DFT results

[r2SCAN+U, harmonic] rhombohedral TiNb3O6 in R-3: vibrational entropy at 298 K (r2SCAN+U) = 169 J/(mol K), lowest phonon frequency at cell-doubling wave vectors (r2SCAN+U, negative if imaginary) = 66 cm-1, upper limit over lower limit of the lowest-frequency gap in the r2SCAN+U phonon spectrum (set to 1 without a gap) = 1.02, highest zone-centre mode frequency from r²SCAN+U, neglecting LO–TO splitting = 735 cm-1, lowest phonon frequency ω_min in r2SCAN+U (negative if imaginary, otherwise set to 0) = 0 cm-1, lowest optical phonon frequency at Γ from r2SCAN+U (negative if imaginary) = 142 cm-1
[a learned potential, harmonic, at constant volume, on a structure that the potential relaxed and DFT didn't] monoclinic Li2BeH4 in Pc: lattice specific heat C_v at 298 K (harmonic phonons, ML potential) = 82.6 J/(mol K)
[DFT (LDA)] rhombohedral Sr2NCl in R-3m: standard entropy at 298.15 K = 125.64 J/(mol K)
[DFT-PBEsol] trigonal CaAl2Si2 in P-3m1: standard entropy at 298.15 K = 124.15 J/(mol K)
[PET-OMat, quasi-harmonic to first order, at constant pressure (on a structure that the potential relaxed and DFT didn't)] tetragonal NdNbO4 in I41/amd: heat capacity at constant pressure at 300 K by a learned potential = 118.8 J/(mol K)
[PET-OMAD-S (machine-learned potential)] scheelite-type SrMoO4: lowest optical phonon frequency at Γ (imaginary shown as negative) = 89.73 cm-1, direction-averaged CLTE at 300 K = 12.60 ppm/K, Grüneisen γ(300 K) = 1.165, C_p(300 K) = 117.24 J/(mol K), standard entropy at 298.15 K = 138.18 J/(mol K) [experiment: linear thermal expansion coefficient = 11.5 10⁻⁶/K (powder, 298 to 1273 K, high-temperature X-ray diffraction), Grüneisen parameter = 0.995 (298 K, Hill average from single-crystal elastic constants, ultrasonic pulse), heat capacity = 116.7 J/(mol K) (298.15 K, low-temperature calorimetry), standard entropy = 30.8 cal/(mol K) (298 K)]
[PBEsol, harmonic] orthorhombic KCu4Se4 in Cmmm, element: Cu: ω_upper/ω_lower for the first phonon band gap (PBEsol, 1 if none) = 1.09, phonon zero-point energy (ZPE) with the PBEsol functional = 24.7 meV/atom, S_vib (298 K, PBEsol) = 360.0 J/(mol K), vibrational heat capacity at 298 K from PBEsol harmonic phonon calculations = 216.0 J/(mol K), Cu-projected mean phonon frequency from PBEsol = 143 cm-1, Cu RMS thermal displacement per Cartesian direction at 298 K from PBEsol = 0.146 Å
[PBEsol, harmonic] rhombohedral Cs2Rb3AgSb2 in R-3m, element: Rb: ω_upper/ω_lower for the first phonon band gap (PBEsol, 1 if none) = 1.28, phonon zero-point energy (ZPE) with the PBEsol functional = 11.8 meV/atom, S_vib (298 K, PBEsol) = 465.6 J/(mol K), Rb-projected mean phonon frequency from PBEsol = 60 cm-1, Rb-sublattice mean force constant with the PBEsol functional = 21 N/m, Rb RMS thermal displacement per Cartesian direction at 0 K from PBEsol = 0.0664 Å
[r2SCAN, harmonic] LiZnPO4 in Pnma: upper edge divided by lower edge of the lowest-frequency gap in the r2SCAN phonon spectrum (set to 1 without a gap) = 1.04, vibrational zero-point energy at the r²SCAN level = 84.4 meV/atom, r2SCAN phonon entropy S_ph(298 K) = 116.9 J/(mol K)
[PBEsol, quasi-harmonic to first order, at constant pressure, with the electrons' part, if any] rhombohedral Al3RhO6 in R3: constant-pressure heat capacity at 300 K calculated with PBEsol = 170 J/(mol K)
[PBEsol, harmonic] orthorhombic TaNbSn in Cmcm, element: Sn: ω_upper/ω_lower for the first phonon band gap (PBEsol, 1 if none) = 1, phonon zero-point energy (ZPE) with the PBEsol functional = 28.0 meV/atom, S_vib (298 K, PBEsol) = 104.4 J/(mol K), Sn-projected mean phonon frequency from PBEsol = 146 cm-1, Sn-sublattice mean force constant with the PBEsol functional = 162 N/m, Sn RMS thermal displacement per Cartesian direction at 0 K from PBEsol = 0.033 Å
[a learned potential, quasi-harmonic to first order, at constant pressure, on a structure that the potential relaxed and DFT didn't] cubic GdMgAg2 in Fm-3m: heat capacity at constant pressure at 300 K by a learned potential = 99.2 J/(mol K)
[DFT-PBE] B1 PbTe: direction-averaged CLTE at 300 K = 23.19 ppm/K, Grüneisen γ(300 K) = 2.371, C_p(300 K) = 51.88 J/(mol K), standard entropy at 298.15 K = 111.96 J/(mol K) [experiment: linear thermal expansion coefficient = 19.8 10⁻⁶/K (298 K), Grüneisen parameter = 2 (approximate value), heat capacity = 50.5 J/(mol K) (298 K), standard entropy = 110 J/(mol K) (298 K)]
[PBEsol, quasi-harmonic to first order, at constant pressure, with the electrons' part, if any] monoclinic NaZr3TiN5 in C2/m: constant-pressure heat capacity at 300 K calculated with PBEsol = 201 J/(mol K)
[harmonic phonons (r2SCAN+U, with PBEsol+U's Born charges)] triclinic CuMoF6 in P-1: vibrational entropy at 298 K (r2SCAN+U) = 196.8 J/(mol K), lowest phonon frequency at cell-doubling wave vectors (r2SCAN+U, negative if imaginary) = 44 cm-1, upper limit over lower limit of the lowest-frequency gap in the r2SCAN+U phonon spectrum (set to 1 without a gap) = 1.06, highest zone-centre mode frequency from r²SCAN+U, neglecting LO–TO splitting = 603 cm-1, lowest phonon frequency ω_min in r2SCAN+U (negative if imaginary, otherwise set to 0) = 0 cm-1, lowest optical phonon frequency at Γ from r2SCAN+U (negative if imaginary) = 114 cm-1
[PBEsol, harmonic, at constant volume] cubic CaZr3As4 in Pm-3m, element: Zr: vibrational heat capacity at 298 K from PBEsol harmonic phonon calculations = 187.2 J/(mol K)
[PBEsol, harmonic] tetragonal CsIBr in I4/mmm: ω_upper/ω_lower for the first phonon band gap (PBEsol, 1 if none) = 1.29, phonon zero-point energy (ZPE) with the PBEsol functional = 11.6 meV/atom, S_vib (298 K, PBEsol) = 177.6 J/(mol K)
[a learned potential, quasi-harmonic to first order, at constant pressure, on a structure that the potential relaxed and DFT didn't] Y3TiBi5 in P63/mcm: heat capacity at constant pressure at 300 K by a learned potential = 225.0 J/(mol K)
[DFT-PBEsol] trigonal Rb2PdC2 in P-3m1: direction-averaged CLTE at 300 K = 20.29 ppm/K, Grüneisen γ(300 K) = 1.158, C_p(300 K) = 107.65 J/(mol K), standard entropy at 298.15 K = 180.10 J/(mol K)
[PET-MAD, by thermodynamic integration] elpasolite Rb2NaYF6 in Fm-3m: melting temperature T_m calculated with a foundation potential = 1053 K, melting enthalpy ΔH_m from a foundation-model potential = 104 kJ/mol, volume change on melting (universal potential) = 13.6 %
[a learned potential, quasi-harmonic to first order, at constant pressure, on a structure that the potential relaxed and DFT didn't] rhombohedral AgCdBr3 in R3c: heat capacity at constant pressure at 300 K by a learned potential = 125.5 J/(mol K)
[DFT-PBEsol] defect chalcopyrite HgGa2S4: lowest optical phonon frequency at Γ (imaginary shown as negative) = 59.33 cm-1, direction-averaged CLTE at 300 K = 8.721 ppm/K, Grüneisen γ(300 K) = 0.636, C_p(300 K) = 158.69 J/(mol K), standard entropy at 298.15 K = 225.47 J/(mol K)
[self-consistent phonons (a learned potential corrected by r2SCAN, on DFT's structure as the potential relaxed it when warm)] rhombohedral Cu2ScInO4 in R-3m, temperature: 300: vibrational free energy at 300 K from SCPH with an r2SCAN-corrected potential = 25.7 meV/atom, vibrational entropy at 300 K from SCPH with an r2SCAN-corrected machine-learning potential = 182.4 J/(mol K), dynamical stabilization temperature (SCPH, r2SCAN-corrected potential) = 0.0 K
[PET-OMAD-S (machine-learned potential)] trigonal MgCdTe2 in P3m1: standard entropy at 298.15 K = 174.16 J/(mol K)